Computed values

Formula; Symmetry; Case; Functional; Remark; Highest optical phonon frequency at Γ [cm^-1]; experiment
monoclinic Hf2CoNi6; No. 12; -; PBEsol; without LO-TO splitting; 399; -
tetragonal TlSn2Cl5; No. 140; -; r2SCAN+rVV10; without LO-TO splitting; 251; -
monoclinic lanthanum diselenide; No. 14; -; r2SCAN; without LO-TO splitting; 206; -
cubic Cs2TlFeF6; No. 225; -; r2SCAN+U; without LO-TO splitting; 511; -
tetragonal Fe2Co; No. 139; at 8 GPa; r2SCAN; without LO-TO splitting; 347; -
tetragonal Sc8Zr2LiZn; No. 139; -; MACE-MPA-0 (machine-learned potential); without LO-TO splitting; 344; -
CaAl2O4; P21/m; +2.4% uniaxial strain along [100], other dimensions held; PBEsol; without LO-TO splitting; 725; -
In2Al3As3P2; R3m; -; r2SCAN; without LO-TO splitting; 450; -
rhombohedral Ru2Co3Ni2; No. 160; -; PET-OMat-S (machine-learned potential); without LO-TO splitting; 264; -
tetragonal VTa2W3; No. 123; -; PET-MAD-S 1.6 (machine-learned potential); without LO-TO splitting; 275; -
InPO4; F-43m; -; vdW-DF2; without LO-TO splitting; 1040; -
tetragonal cadmium selenide; No. 136; -; MACE-MPA-0 (machine-learned potential); without LO-TO splitting; 178; -
tetragonal TiGeSb; No. 129; -; r2SCAN; without LO-TO splitting; 261; -
tetragonal Y2Zr2GeSi; No. 99; -; PET-OMat-S (machine-learned potential); without LO-TO splitting; 256; -
monoclinic Cd3HgTe4; No. 6; -; SevenNet-l3i5 (machine-learned potential); without LO-TO splitting; 139; -
monoclinic lithium cuprate; No. 12; -; r2SCAN; without LO-TO splitting; 591; -
wurtzite aluminum arsenide; No. 186; -; HSEsol; without LO-TO splitting; 371; AlAs (zinc blende, F-43m): highest zone-centre phonon 363 cm⁻¹ (Raman)
rhombohedral magnesium cyanamide; No. 166; +2% biaxial strain in the (0001) plane, other dimensions held; r2SCAN; without LO-TO splitting; 2114; -
triclinic C20H10CoN12; No. 2; -; r2SCAN+rVV10; without LO-TO splitting; 3209; -
monoclinic CdHgZn2S4; No. 8; +0.75% uniaxial strain along [010]; r2SCAN; without LO-TO splitting; 316; -
triclinic DyWO4Br; No. 2; -; r2SCAN; without LO-TO splitting; 997; -
orthorhombic bismuth niobate; No. 36; -; r2SCAN; "has imaginary modes; without LO-TO splitting"; 877; BiNbO4 (Pnna): highest zone-centre phonon 894 cm⁻¹ (powder, Raman scattering at room temperature)
In4NP2Sb; Pmm2; -; PET-MAD-S 1.6 (machine-learned potential); without LO-TO splitting; 403; -
rhombohedral GaCr3TiSe8; No. 160; -; r2SCAN; without LO-TO splitting; 324; -
monoclinic SrLaCuGaO5; No. 8; -; r2SCAN; without LO-TO splitting; 690; -
hexagonal Zr6RuTe2; No. 189; -; r2SCAN; "has imaginary modes; without LO-TO splitting"; 222; -
orthorhombic Mg2Hg2S3Te; No. 65; -; PBEsol; without LO-TO splitting; 232; -
monoclinic Cd2Zn2SeS3; No. 5; -; HISS; without LO-TO splitting; 314; -
SrVO3Cl; Pnma; -; r2SCAN; without LO-TO splitting; 1028; -
monoclinic Mn6OF11; No. 5; -; r2SCAN+U; without LO-TO splitting; 515; -
ScFeSi; Pnma; -; r2SCAN; without LO-TO splitting; 384; -
rhombohedral Li2CaSn2Te4; No. 166; -; r2SCAN+rVV10; without LO-TO splitting; 308; -